Computed values

formula, symmetry, system, theory, result, lab value
Ti2CN, R-3m, "(10-10) surface plane, 3.5 Å thick layer", PET-MAD-S 1.6 (machine-learned potential), specific surface energy 3.1 J/m2, -
Y4Mg2Se3S5, R3m, -, r2SCAN, E_form -2.1 eV atom⁻¹, -
Ba2ZnTeO6, R-3m, -, HSE06, calculated min. direct gap 3.90 eV, -
HfWAlC, P-6m2, -, PBEsol, electron-phonon resistivity at 300 K 61 μΩ-cm, -
Ti5CuAs3, P63/mcm, -, r2SCAN, E_form -0.8 eV atom⁻¹, -
TiO (titanium monoxide), P-62m, -, PBE, calculated density 5.08 g/cc; energy above the lowest-energy combination of other phases -79 meV per atom; cohesive energy E_c 6.76 eV atom⁻¹; DOS(E_F) 0.12 per eV per atom, "TiO (phase not stated): cohesive energy = 6.44 eV per atom; TiO (rock salt, Fm-3m): density = 4888 kg/m³"
Cu2BaO2, I41/amd, -, r2SCANh, calculated min. direct gap 2.34 eV; calculated density 5.99 g/cc; energy above the lowest-energy combination of other phases -19 meV per atom, -
Ir3Rh, P-6m2, -, PET-OMat-S (machine-learned potential), lowest ω_opt(Γ) (< 0 if imaginary) 78.96 1/cm, -
TlSe-type thallium indium diselenide, -, -, PBEsol, V/N 27 A^3/atom, volume = 27.77 Å³/atom (diffraction)
hexagonal lithium phosphide, -, under biaxial strain of -2% in the (0001) plane, PET-OMat-S (machine-learned potential), lowest ω_opt(Γ) (< 0 if imaginary) 131.0 1/cm, -
Ti2NaCO2, P-3m1, -, r2SCAN, electron-phonon resistivity at 300 K 28 μΩ-cm, -
Nowotny–Juza lithium zinc arsenide, -, -, r2SCAN, E_form -0.5 eV atom⁻¹, -
rock-salt sodium bromide, -, -, DD-RSH-CAM with spin-orbit coupling, calculated bandgap energy 7.2 eV, band gap = 7.5 eV (NaCl structure)
AuAl2 (purple plague), Fm-3m, at the lattice parameters of PtAl2, PBE, "near-Fermi-level density of states (DOS, window half-width ≈ 0.2 eV) 0.297 states/eV per atom; Fermi-surface average of v_F 10.97 10⁵ m/s; shear modulus (VRH average) 40.54 GPa; VRH-averaged elastic modulus E 110.7 GPa; C11 174.3 GPa; C12 118.3 GPa", -
FeCuRb2Cl6, I4/mmm, -, r2SCANh, E_form -1.6 eV atom⁻¹, -
Rh2CaSi2, I4/mmm, -, r2SCAN+rVV10, E_form -1.0 eV atom⁻¹, -